Computed values

ZnBaO₂ (P3₁21), ε_biax = -2.4% in the (101̄0) plane / r²SCAN / volume 16 Å³/atom; vs observed: unstrained ZnBaO2 (P3121): volume = 17.00 Å³/atom (diffraction)
Ta8Nb4N12H (Amm2), no spin / r²SCAN / formation energy -1.2 eV/atom
KNa4CuO2Se (P4/mmm), -1.5% uniaxial strain along [001] / r²SCAN+rVV10 / theoretical smallest direct gap 2.040 eV
Mg₆SeS₅ (C2/m), holes / HSE06+SOC / highest power factor over relaxation time (with a coefficient of at least 100 microvolt per K, 300 K) 17 ×10¹⁰ W/(m K² s)
In₂Sc₄O₉ (P3̄c1), 600 K / r²SCAN / lattice thermal conductivity (a) 4.6 W/(m K) / lattice thermal conductivity (b) 4.6 W/(m K) / lattice thermal conductivity (c) 4.7 W/(m K)
Pa₃YN₄ (P4/nmm) / r²SCAN / density 11.61 g/cm³ / energy above competing phases 14 meV/atom / cohesive energy 7.12 eV/atom / states at Fermi level 0.57 per eV per atom
MoTiGe (Pnma), at a pressure of 5 GPa / r²SCAN / lattice constant a 6.733 Å / lattice constant b 3.361 Å / lattice constant c 8.168 Å / density 7.777 g/cm³ / mean distance to the nearest neighbour 2.546 Å / shortest distance from Ti to its first shell of neighbours 2.618 Å
Nb3Ga2 (P4/mbm), (110) surface / r²SCAN / surface energy 2.6 J/m2
Al₀.₅Ga₀.₅As₀.₁₂₅Sb₀.₈₇₅–InAs heterointerface, coherently strained to (110)-oriented AlSb / HSE06+SOC / electron barrier from the first layer into the second -1.177 eV / hole barrier from the first layer into the second 0.354 eV / theoretical first layer's gap 0.959 eV / theoretical second layer's gap 0.135 eV
Ca₂SrN₂ (P3̄m1) / HSE / theoretical smallest direct gap 2.933 eV
RbIO₂F₂ (Pca2₁) / r²SCAN / mean electron effective mass 1.60 m_e
RuTi₃ (Cmcm), point defect Ni_Ru, substituted fraction x = 1/8 / BEEF-vdW / density of states within about 0.4 eV of the Fermi level 1.107 states/eV per atom
PtCo₂TiSi₄ (Pm) / GGA-PBEsol / formation energy -0.5 eV/atom
CsRbH4As2 (Pm) / r²SCAN / mean electron effective mass 0.36 m_e
ZnCdHg₂S₄ (I4̄2m), point defect In_Cd / r²SCAN with HSE06 band edges / transition level above valence band (+1/0) 1.36 eV / transition level below conduction band (+1/0) 0.01 eV
Au₉Ag₂Mg (P4/mmm) / r²SCAN / formation energy -0.2 eV/atom